Computed values

formula  symmetry  system  functional  remark  result  experiment
cubic NiWTi2  Fm-3m, No. 225  +1.5% [001] uniaxial strain, lateral dimensions fixed  HSE06  -  lowest optical phonon frequency at Γ (imaginary shown as negative) 187.9 1/cm  -
orthorhombic Pt10LaBa  Pmmm, No. 47  -  r²SCAN  -  N_5d(EF) of Ba in states/(eV·Ba atom) 0.12; N_5d(EF) of La in states/(eV·La atom) 0.16; N_4f(EF) of La in states/(eV·La atom) 0.050; N_5d(EF) of Pt in states/(eV·Pt atom) 0.64  -
bilayer with GeI2 on top of MoO3  -  -  r²SCAN+rVV10 with HSE06 band edges  unreliable, as it has next to no gap; this method failed a lab check: barrier for holes  valence-band offset (MoO3 minus GeI2) -2.34 eV  -
LaPd2Ge2  I4/mmm  (101) surface, ending in half a plane of La over Pd  r²SCAN  -  surface energy σ 1.26 J m⁻²  -
cubic Cu3YBa4O9  Pm-3n, No. 223  -  r²SCAN  -  elastic constant C11 219 GPa; elastic constant C12 66.3 GPa; elastic constant C44 47.1 GPa  -
trigonal Sc3As2Te  P-3m1, No. 164  -  r²SCAN  -  electrical resistivity at 300 K 19.5 μΩ·cm  -
monoclinic AuRb2CsC4N4  Cc, No. 9  -  PET-MAD-S 1.6 (machine-learned potential)  -  ΔEf -0.27 eV/atom  -
orthorhombic TaYO4  Pmn2_1, No. 31  (100) surface, 10.6 Å thick film  GGA-PBEsol  doubtful: the cells may differ in a second way, such as a distortion that only some of them made, so their differences needn't come from the stated change  calculated Eg (direct) 2.820 eV  bulk TaYO4 (C2/c): band gap 5.0 eV (transmittance)
rhombohedral CdK4Br6  R-3c, No. 167  conduction-band electrons  r²SCAN+SOC  -  thermopower at 600 K for a doping level of 1e+18 cm⁻³ -486 μV/K; thermopower at 600 K for a doping level of 1e+19 cm⁻³ -291 μV/K; thermopower at 600 K for a doping level of 1e+20 cm⁻³ -119 μV/K  -
orthorhombic In5Pt2Ba  Immm, No. 71  -  r²SCAN  -  Fermi-level DOS including spin-orbit effects 0.29 per eV per atom  -
Si20.5Al18.1O47.9N13.5 glass  -  -  r²SCAN+rVV10  a learned potential made the glass  κ_min (Cahill-Pohl, 300 K) 1.3 W m⁻¹ K⁻¹; Cahill minimum lattice thermal conductivity κ_min at high temperature 1.7 W m⁻¹ K⁻¹; P-wave velocity VP 7.49 km/s; shear sound velocity 4.22 km/s  -
monoclinic GaInLiCl5  C2/c, No. 15  -  r²SCAN+rVV10  -  volume per atom 26.1 Å³ per atom  -
trigonal Zn6CuCa2  P-3m1, No. 164  -  GGA-PBEsol  -  bulk modulus K 65 GPa  -
orthorhombic CuCa2Sb2  Cmc2_1, No. 36  -  r²SCAN+rVV10  -  imaginary dielectric function ε2 (interband only) at 3 eV 12; imaginary dielectric function ε2 (interband only) at 5 eV 7.0  -
tetragonal Pt4NiMn3  I4/mmm, No. 139  -  r²SCAN  -  Mn 3d electron count per atom (filled states) 5.5; centre of gravity of the occupied Mn 3d states with respect to the Fermi energy -3.04 eV; Ni 3d electron count per atom (filled states) 8.7; centre of gravity of the occupied Ni 3d states with respect to the Fermi energy -1.98 eV; Pt 5d electron count per atom (filled states) 9.1; centre of gravity of the occupied Pt 5d states with respect to the Fermi energy -3.50 eV  -
beta′-Mg9Si5  -  conduction-band electrons  r²SCAN+SOC  The undoped crystal's own electrons and holes change the coefficient by 10 μV/K or more up to 10¹⁹ per cm³ at 300 K, up to 10²⁰ at 600 K and up to 10²⁰ at 900 K, and the second set's often at heavier doping and lower temperature too. Those values hang on the gap, and on giving electrons and holes the same relaxation time. r2SCAN usually makes a gap too narrow. HSE06 gives these bands a gap of 0.17 eV  thermopower at 300 K for a doping level of 1e+18 cm⁻³ -84 μV/K; thermopower at 300 K for a doping level of 1e+19 cm⁻³ -205 μV/K; thermopower at 300 K for a doping level of 1e+20 cm⁻³ -110 μV/K; thermopower at 300 K for a doping level of 1e+21 cm⁻³ -27 μV/K  -
K3Li2CuF8  P-3m1  -  HSE06  -  calculated lowest direct bandgap 2.19 eV  -
rhombohedral Cr2GaCoO6  R3, No. 146  -  r²SCAN+U  -  spontaneous magnetization 0.74 T  -
orthorhombic C6H13ClN2  Cmc2_1, No. 36  pressurized to 2 GPa  r²SCAN+D3(BJ)  -  volume per atom 7.2 Å³ per atom  C6H13ClN2 (Cmc21) at ambient pressure: volume 8.37 Å³/atom (120 K, diffraction)
Na2PtSe2  Cmc21  -  r²SCAN  -  ΔEf -0.97 eV/atom  -
wurtzite AlN  -  interstitial Ta diffusion, charge state +2, unpaired electrons: 1  HSE06  -  Em in the (0 0 1) plane 1.62 eV  -
trigonal NbZr2Hf2S10  P-3m1, No. 164  neutral S_{Zr}, 45-atom supercell, elemental reference states  optB88-vdW  doubtful: it includes the strain energy of another functional's geometry  E_f 6.36 eV  -
triclinic VBr3  P-1, No. 2  -  r²SCAN+U+rVV10  -  elastic constant C11 53.0 GPa; elastic constant C12 15.9 GPa; elastic constant C13 4.8 GPa; elastic constant C22 52.3 GPa; elastic constant C23 5.8 GPa; elastic constant C33 25.3 GPa  -
orthorhombic Au5Pt5Ca2  Pmmm, No. 47  -  r²SCAN  -  spectral reflectance R(λ) at 450 nm 54 %; spectral reflectance R(λ) at 550 nm 59 %; spectral reflectance R(λ) at 633 nm 60 %; spectral reflectance R(λ) at 650 nm 60 %  -
monoclinic FeSrP2O7  P2_1/c, No. 14  calculated at 300 K  r²SCAN+U  -  phonon frequency below which 50% of the heat is carried 54 1/cm; phonon frequency below which 90% of the heat is carried 143 1/cm  -
monoclinic Co4TiZr3Ge4  Pm, No. 6  -  GGA-PBEsol  -  average DOS within approximately ±0.4 eV of the Fermi level 0.744 states/eV per atom; ΔE_mix vs. Pnma ZrCoGe and Pnma TiCoGe 9.518 meV/atom  -
tetragonal Al3CoRu2  P4/mmm, No. 123  -  GGA-PBEsol  -  C33 340.2 GPa; C44 131.7 GPa; ν_VRH 0.269; longitudinal sound velocity vl (polycrystalline) 6.926 km/s; aggregate shear-wave velocity VS 3.895 km/s; θD from the mean sound velocity 554.4 K  -
tetragonal Al3OsMn2  P4/mmm, No. 123  -  r²SCAN  -  magnetic moment 1.05 μB/atom  -
tetragonal Al5Mn2Sc  I4/mmm, No. 139  +1.6% isotropic strain within the (001) plane  r²SCAN  -  average DOS within approximately ±0.4 eV of the Fermi level 0.393 states/eV per atom; max. atomic spin moment ms 3.235 μ_B; energy difference ΔE with respect to the unstrained lattice 4.140 meV/atom; average in-plane stress (tensile positive) 2.683 GPa  -
monoclinic Cs5H3At2  C2/m, No. 12  -  r²SCAN+rVV10  -  conduction-band effective mass 0.72 mₑ  -
tetragonal Sr2OTe  P4/nmm, No. 129  -  r²SCAN+rVV10  -  average on-site force constant of Sr 97 N/m; average on-site force constant of O 108 N/m; average on-site force constant of Te 61 N/m  -
orthorhombic Ga2Ru  Fddd, No. 70  v_{Ga}  r²SCAN with HSE06 band edges  -  charge-state transition level (0/−) referenced to the VBM 0.00 eV; charge-state transition level (0/−) under the CBM 0.58 eV; charge-state transition level (−/2−) referenced to the VBM 0.00 eV; charge-state transition level (−/2−) under the CBM 0.58 eV; charge-state transition level (2−/3−) referenced to the VBM 0.01 eV; charge-state transition level (2−/3−) under the CBM 0.58 eV  -